Calculations on Zr3Ni2Ga4 (C2/m) with r²SCAN yield an energy above hull of 50 meV/atom, a cohesive energy of 4.82 eV/atom, a states at Fermi level of 0.51 per eV per atom, an unenhanced Sommerfeld coefficient of 10.89 mJ/(mol K²) and a density of 7.45 g/cm³.
With r2SCAN+rVV10, we obtain for UHfS$_4$ (Imma) an energy above hull of 72 meV/atom, a cohesive energy of 5.90 eV/atom, a states at Fermi level of 0.20 per eV per atom, an unenhanced Sommerfeld coefficient of 2.76 mJ/(mol K²), a density of 5.77 g/cm³ and a formation energy with spin-orbit coupling of -1.731 eV/atom.
With r²SCAN, we obtain for Sc$_6$Ru$_2$Bi (Immm) an energy above hull of 79 meV/atom, a cohesive energy of 4.82 eV/atom, a states at Fermi level of 0.90 per eV per atom, an unenhanced Sommerfeld coefficient of 19.17 mJ/(mol K²), a density of 5.76 g/cm³ and a formation energy with spin-orbit coupling of -0.465 eV/atom.
Calculations on Sc$_9$Ni$_5$Ge$_8$ (Immm) with r²SCAN yield an isochoric heat capacity (50 K) of 119 J/(mol K), an isochoric heat capacity (100 K) of 319 J/(mol K), an isochoric heat capacity (200 K) of 471 J/(mol K), an isochoric heat capacity (298 K) of 510 J/(mol K), an isochoric heat capacity (600 K) of 539 J/(mol K) and an isochoric heat capacity (1000 K) of 546 J/(mol K).
With r²SCAN, we obtain for ordered ZnSn$_{0.5}$Si$_{0.5}$As$_2$ (I-42m) an isochoric heat capacity (50 K) of 28.4 J/(mol K), an isochoric heat capacity (100 K) of 58.8 J/(mol K), an isochoric heat capacity (200 K) of 84.4 J/(mol K), an isochoric heat capacity (298 K) of 92.0 J/(mol K), an isochoric heat capacity (600 K) of 97.6 J/(mol K) and an isochoric heat capacity (1000 K) of 99.2 J/(mol K).
With r²SCAN, we obtain for CsCl-type LaCd (Pm-3m) an energy above hull of 0.0 meV/atom, a cohesive energy of 2.87 eV/atom, a states at Fermi level of 0.99 per eV per atom, an unenhanced Sommerfeld coefficient of 4.64 mJ/(mol K²) and a density of 6.88 g/cm³.
With a learned potential, harmonic, at constant volume, without any electrons' part, on a structure that the potential relaxed and DFT didn't, we obtain for AgZnGaSe$_3$ (I-42d) a harmonic heat capacity at 298 K by a learned potential of 141.6 J/(mol K).
Calculations on RhPd$_{14}$Ag (Amm2) with r²SCAN yield an energy above hull of 41 meV/atom, a cohesive energy of 4.08 eV/atom, a states at Fermi level of 1.11 per eV per atom, an unenhanced Sommerfeld coefficient of 41.8 mJ/(mol K²) and a density of 11.71 g/cm³.
Calculations on LiBa$_2$AlSi$_2$ (Ibam) with r²SCAN yield an energy above hull of 0.0 meV/atom, a cohesive energy of 3.57 eV/atom, a states at Fermi level of 0.08 per eV per atom, an unenhanced Sommerfeld coefficient of 1.08 mJ/(mol K²) and a density of 3.79 g/cm³.
With r²SCAN, we obtain for Ni$_2$Cu$_3$Au$_4$ (C2/m) an energy above hull of 75 meV/atom, a cohesive energy of 3.82 eV/atom, a states at Fermi level of 0.43 per eV per atom, an unenhanced Sommerfeld coefficient of 9.18 mJ/(mol K²), a density of 14.49 g/cm³ and a formation energy with spin-orbit coupling of 0.017 eV/atom.
With r²SCAN, we obtain for ZrCo$_2$Ga$_3$ (P6/mmm) an energy above hull of 76 meV/atom, a cohesive energy of 4.27 eV/atom, a states at Fermi level of 0.34 per eV per atom, an unenhanced Sommerfeld coefficient of 4.80 mJ/(mol K²) and a density of 8.10 g/cm³.
With r²SCAN, we obtain for Ag9In4 with Au on 11 of 36 Ag sites and Zn on 3 of 16 In sites a volume change on forming from the elements of -4.72 %, a heat of formation of -0.124 eV/atom and an energy above competing phases of 0.020 eV/atom.
With r²SCAN, we obtain for ordered GaAs$_{0.5}$P$_{0.5}$ (Cm) a mean linear thermal expansion coefficient at 300 K of 5.200 10⁻⁶/K, a mean Grüneisen parameter at 300 K of 0.716, a heat capacity at constant pressure at 300 K of 45.12 J/(mol K) and an entropy at 298.15 K of 57.94 J/(mol K). In the lab, GaAs0.5P0.5 (alloy, F-43m) shows a linear thermal expansion coefficient of 5.91 10⁻⁶/K (lattice constant measurements).
Calculations on ZrPdGa (P-6m2) with r²SCAN yield an energy above hull of 60 meV/atom, a cohesive energy of 4.96 eV/atom, a states at Fermi level of 0.63 per eV per atom, an unenhanced Sommerfeld coefficient of 4.44 mJ/(mol K²) and a density of 8.52 g/cm³.
Calculations on Mn3Al9Si (P63/mmc) with r²SCAN yield an isochoric heat capacity (50 K) of 25 J/(mol K), an isochoric heat capacity (100 K) of 124 J/(mol K), an isochoric heat capacity (200 K) of 243 J/(mol K), an isochoric heat capacity (298 K) of 283 J/(mol K), an isochoric heat capacity (600 K) of 313 J/(mol K) and an isochoric heat capacity (1000 K) of 320 J/(mol K).
Calculations on Ca$_3$Ag$_2$In$_9$ (Immm) with r²SCAN yield an energy above hull of 18 meV/atom, a cohesive energy of 2.79 eV/atom, a states at Fermi level of 0.23 per eV per atom, an unenhanced Sommerfeld coefficient of 7.6 mJ/(mol K²) and a density of 6.51 g/cm³.
With r²SCAN, we obtain for Mg$_2$PdPt$_6$ (P4$_2$/mnm) an energy above hull of 49 meV/atom, a cohesive energy of 5.13 eV/atom, a states at Fermi level of 0.52 per eV per atom, an unenhanced Sommerfeld coefficient of 10.98 mJ/(mol K²), a density of 15.99 g/cm³ and a formation energy with spin-orbit coupling of -0.486 eV/atom.
Calculations on MgAuIn$_2$ (Cmcm) with r²SCAN yield an energy above hull of 53 meV/atom, a cohesive energy of 2.78 eV/atom, a states at Fermi level of 0.33 per eV per atom, an unenhanced Sommerfeld coefficient of 3.16 mJ/(mol K²), a density of 8.55 g/cm³ and a formation energy with spin-orbit coupling of -0.312 eV/atom.
With first-order quasi-harmonic phonons in HSE06 (with r2SCAN's k-mesh correction), we obtain for SrBi$_2$O$_6$ (P-31m) a mean Grüneisen parameter at 300 K by HSE06 of 0.81, a Reuss bulk modulus at 300 K by HSE06 of 70.8 GPa, a heat capacity at constant pressure at 300 K by HSE06 of 179.1 J/(mol K) and a volume at 300 K with vibrations by HSE06 of 16.10 Å³ per atom. In experiments on it, the volume is 15.77 Å³/atom (diffraction).
With r²SCAN, we obtain for layered perovskite LiLaTiO$_4$ an isochoric heat capacity (50 K) of 17.5 J/(mol K), an isochoric heat capacity (100 K) of 52.5 J/(mol K), an isochoric heat capacity (200 K) of 107.8 J/(mol K), an isochoric heat capacity (298 K) of 135.1 J/(mol K), an isochoric heat capacity (600 K) of 162.4 J/(mol K) and an isochoric heat capacity (1000 K) of 170.1 J/(mol K).
Calculations on ScMgPt2 (Cmmm) with r²SCAN yield an energy above hull of 40 meV/atom, a cohesive energy of 5.38 eV/atom, a states at Fermi level of 0.42 per eV per atom, an unenhanced Sommerfeld coefficient of 3.96 mJ/(mol K²), a density of 11.49 g/cm³ and a formation energy with spin-orbit coupling of -1.071 eV/atom.
With PBEsol+DMFT, we obtain for Ni$_2$AuGa (P4/mmm) an electronic heat capacity coefficient γ of 3.732 mJ/(mol K²).
Calculations on Sc5Ge3 (P63/mcm) with r²SCAN yield a vibrational entropy (50 K) of 15.2 J/(mol K), a vibrational entropy (100 K) of 69.6 J/(mol K), a vibrational entropy (200 K) of 171.2 J/(mol K), a vibrational entropy (298 K) of 243.2 J/(mol K), a vibrational entropy (600 K) of 377.6 J/(mol K) and a vibrational entropy (1000 K) of 478.4 J/(mol K).
Calculations on Sr$_5$Mg$_8$Hg$_4$PbAs$_{12}$ (C2/m) (element: Pb) with a learned potential, harmonic, at constant volume, without any electrons' part, on a structure that the potential relaxed and DFT didn't yield a harmonic heat capacity at 298 K by a learned potential of 708 J/(mol K).